Compound; Space group; Case; experimental value; Method; Remark; Result
SrPbTeO₆; P312; -; -; DFT-HSE06; -; electron effective mass 0.43 m₀
V2TiWS8; Pmm2; -; -; optB86b-vdW; doubtful: it includes the strain energy of another functional's geometry; E_f -1.08 eV atom⁻¹
La7Zn3N2; Cmmm; -; -; DFT-r2SCAN; -; "bare conduction-electron plasma energy Ep 3.03 eV; unscreened plasma energy (minimum over polarisation directions) 2.56 eV; energy of the lowest plasmon mode 11.48 eV; LSPR quality factor −ε′/ε″ (λ = 633 nm) 0.38; solar-weighted absorptance of an optically thick sample 40 %; T_lum (film thickness 10 nm) 29 %"
Sc₃RhPtGa₃Ge; P-6; -; -; DFT-r2SCAN; -; "bare conduction-electron plasma energy Ep 3.48 eV; unscreened plasma energy (minimum over polarisation directions) 2.73 eV; energy of the lowest plasmon mode 15.00 eV; solar-weighted absorptance of an optically thick sample 47 %; T_lum (film thickness 10 nm) 22 %; hyperbolic bandwidth 0.00 eV"
Y₂ScAlN₄; Pmmm; -; -; vdW-DF3-opt1; -; calculated electronic band gap 0.38 eV
LaMnNi₂; P6₃/mmc; -; -; DFT-r2SCAN; -; "mass per unit volume 7.00 g/cm³; energy relative to the most stable decomposition products 33 meV per atom; cohesive energy Ec 4.36 eV atom⁻¹; density of states at the Fermi energy 0.59 per eV per atom"
RbTi₂Br₉; P2/c; V_Br, at (x, y, z) = (0.29, 0.4, 0.45), Wyckoff 4g; -; r2SCAN+rVV10 with HSE06 band edges; further charges may be stable; "E_ZPL (hole capture, initial charge 0) 1.67 eV; relaxation energy for hole capture in charge state 0 0.49 eV; avg. phonon energy (h⁺ capture at q = 0) 32 meV; Huang–Rhys factor S (lower bound, hole capture, q = 0) 15.3; classical activation energy for non-radiative capture of a hole by the defect with charge 0 0.71 eV; emission peak energy for radiative hole capture in charge state 0 1.18 eV"
Ba₂LaSbO₆; R-3; Mn_Sb; -; r2SCAN with HSE06 band edges; -; "E_ZPL (hole capture, initial charge -2) 4.09 eV; relaxation energy for hole capture in charge state -2 1.20 eV; avg. phonon energy (h⁺ capture at q = -2) 58 meV; Huang–Rhys factor S (lower bound, hole capture, q = -2) 20.6; emission peak energy for radiative hole capture in charge state -2 2.89 eV"
MgCrP₄O₁₂; C2/c; -; -; r2SCAN+U; -; "hole effective mass along c 17 m₀; mh* (∥ b) 27 m₀"
Tl₄CdHgSi₂Te₈; P-42m; -; -; SCAN; -; E_f -0.25 eV atom⁻¹
Pm₂GeCl₂; R-3m; -; -; r2SCAN+rVV10 shifted to the HSE06 gap; 4f levels left out; "calculated E_onset − Eg 0.40 eV; direct absorption onset at α = 10 μm⁻¹ 0.85 eV"
PbCu₂O₃; Cmmm; -; -; DFT-PBEsol; -; "DOS within ~0.2 eV of EF 0.324 states/eV per atom; polycrystalline shear modulus in the Voigt-Reuss-Hill approximation 38.70 GPa; Young's modulus (Voigt–Reuss–Hill average) 103.6 GPa; VRH Poisson's ratio 0.339; polycrystalline longitudinal sound velocity 4.499 km s⁻¹; isotropic aggregate VS 2.221 km s⁻¹"
LaRu; P6₃/mmc; -; -; DFT-r2SCAN; -; average volume per atom 25.5 Å³/atom
LaMg₃In₂; C2/m; -; -; DFT-r2SCAN; -; calculated electronic band gap 0.00 eV
Ba₅Tm₈Zn₄O₂₁; I4/m; -; -; r2SCAN shifted to the HSE06 gap; -; "ordinary-ray index of refraction at a wavelength of 589 nm 2.01; refractive index along the c axis at 589 nm 2.00"
Sb₂OSe₂; C2/m; -; -; r2SCAN+rVV10; -; "r2SCAN-BTE κl ∥ a at room temperature 0.90 W m⁻¹ K⁻¹; phonon thermal conductivity along b at room temperature from r²SCAN Boltzmann transport calculations 4.56 W m⁻¹ K⁻¹; κph ∥ c (300 K, BTE, r2SCAN) 1.04 W m⁻¹ K⁻¹; mean free path above which phonons carry half of the heat at room temperature (Boltzmann transport, r²SCAN) 14.4 nm; lattice contribution to the thermal conductivity at room temperature (directional average, single isotope per element, r2SCAN + BTE) 2.16 W m⁻¹ K⁻¹; τ_4ph⁻¹/τ_tot⁻¹ for heat-carrying modes (r2SCAN-BTE, T = 300 K) 11.9 %"
Ta3RhBe8; P3m1; -; -; DFT-r2SCAN; -; "hyperbolic bandwidth 0.00 eV; average interband dielectric loss factor ε″ over the 800–2500 nm band 40"
HoMoO₄F; P2₁/c; -; -; DFT-r2SCAN; -; "Ho rms displacement from equilibrium along a, ⟨u_a²⟩^(1/2), at 298 K 0.073 Å; r.m.s. amplitude of vibration of holmium parallel to the b axis at 298 K 0.077 Å; rms displacement of Ho along c at 298 K 0.068 Å; Mo rms displacement from equilibrium along a, ⟨u_a²⟩^(1/2), at 298 K 0.077 Å; r.m.s. amplitude of vibration of molybdenum parallel to the b axis at 298 K 0.068 Å; rms displacement of Mo along c at 298 K 0.074 Å"
enargite-type Cu₃SbS₄; -; -; Cu3SbS4 (I-42m): formation enthalpy = -248 kJ/mol (powder, 298 K, EMF); r2SCAN+rVV10; -; E_f -0.30 eV atom⁻¹
Y3Au2Zn9; Immm; -; -; DFT-r2SCAN; -; "hyperbolic bandwidth 0.00 eV; average interband dielectric loss factor ε″ over the 800–2500 nm band 49"
SrCaTi₂Ge₂O₁₀; P2₁; -; -; DFT-r2SCAN; -; single-crystal elastic constant C46 30.1 GPa
BaSr₃Cl₄I₄; I4mm; -; -; DD-r2SCANH; -; calculated electronic band gap 5.15 eV
BaTeF; C2/m; 300 K; -; r2SCAN+rVV10; -; "50% thermal conductivity accumulation frequency at 100 nm grain size 48 1/cm; 90% thermal conductivity accumulation frequency at 100 nm grain size 98 1/cm"
I-Cu₂WS₄; -; 300 K; -; r2SCAN+rVV10; -; "frequency at which the normalised accumulated lattice thermal conductivity reaches 50% 46 1/cm; frequency at which the normalised accumulated lattice thermal conductivity reaches 90% 109 1/cm"
Co2Ni3Pt5Cu6; P1; P1 order with 41% unlike pairs; -; DFT-HSE06; -; net magnetic moment μ 0.51 μB per atom
Cs₃ZnBr₅; I4/mcm; -; -; r2SCAN+rVV10; -; "electron eff. mass (ab plane) 0.44 m₀; electron effective mass along the c axis 0.39 m₀"
Cs₂(OH)F; P2₁/m; -; -; DFT-r2SCAN; -; energy separation between the two highest valence bands 0.00 eV
BaLa3Ag4; P4/mmm; -; -; DFT-r2SCAN; -; E_f -0.22 eV atom⁻¹
SrBiNbO₆; P-31c; -; -; DFT-r2SCAN; -; "EFG tensor eigenvalue Vzz for O 7.31 ×10²¹ V/m²; EFG asymmetry parameter η at the O site 0.31; unsigned quadrupole coupling constant (QCC) of O 4.52 MHz; highest-frequency O NQR line 1.33 MHz"
Mg₃CdTe₄; P-43m; neutral V_Cd; -; r2SCAN+rVV10; -; ΔM_tot per vacancy 2 μ_B
Cu₂Al₆O₅(BO₃)₄; Cm; -; -; r2SCAN+U; -; "distance to the convex hull 8 meV per atom; mass per unit volume 3.16 g/cm³"
K₃PaSn₂O₆; P-3m1; -; -; DFT-r2SCAN; -; "mean Bader charge on potassium atoms 0.83 e; mean Bader charge on protactinium atoms 2.95 e; mean Bader charge on tin atoms 1.24 e; mean Bader charge on oxygen atoms -1.32 e"